Computed values

According to mBJ, rutile O$_{2}$Ti (P4$_{2}$/mnm, No. 136) (+2.25% shear strain between [100] and [001]) has a calculated E$_{g}$ (direct) of 2.740 eV. Measurements on unstrained O2Ti (rutile, P42/mnm) find a smallest direct gap of 3.2 eV.
According to r2SCAN+D3(BJ), ordered Ga$_{0.25}$Al$_{0.75}$Sb$_{0.5}$As$_{0.5}$ (P$\bar{4}$m2, No. 115) has a calculated E$_{g}$ (direct) of 1.261 eV.
According to mBJ, InNaO$_{2}$ (R$\bar{3}$m, No. 166) (+1% uniaxial strain along [0001], other dimensions held) has a calculated E$_{g}$ (direct) of 4.298 eV. Measurements on unstrained InNaO2 (rhombohedral delafossite, R-3m) find a band gap of 3.9 eV (powder, diffuse reflectance spectroscopy).
At the GGA-PBEsol level, BeSeTeZn (P3m1, No. 156) (+1.5% biaxial strain in the (0001) plane) shows a calculated E$_{g}$ (direct) of 1.230 eV.
At the GGA-PBE level, ordered Mg$_{0.25}$Zn$_{0.75}$O (Cm, No. 8) (+3% uniaxial strain along [001], other dimensions held) shows a calculated E$_{g}$ (direct) of 1.191 eV. Experiment gives Mg0.25Zn0.75O (alloy, P63mc) a band gap of 3.83 eV (film, optical absorption).
According to rVV10, a sheet of SnO (Pnma) (3 layers) has a calculated E$_{g}$ (direct) of 2.306 eV. Experiment gives bulk SnO (P4/nmm) a smallest direct gap of 2.5 eV.
At the PBEsol0 level, GaP (-1.5% biaxial strain in the (001) plane) shows a calculated E$_{g}$ (direct) of 3.577 eV. Experimentally, unstrained GaP (F-43m) has a smallest direct gap of 2.77 eV (298 K, spectroscopic ellipsometry).
According to r²SCAN, fluorite-type Cl$_{2}$Sr (Fm$\bar{3}$m, No. 225) has a calculated E$_{g}$ (direct) of 6.032 eV. Experiment gives Cl2Sr (Fm-3m) a band gap of 7.5 eV (Cl K and L2).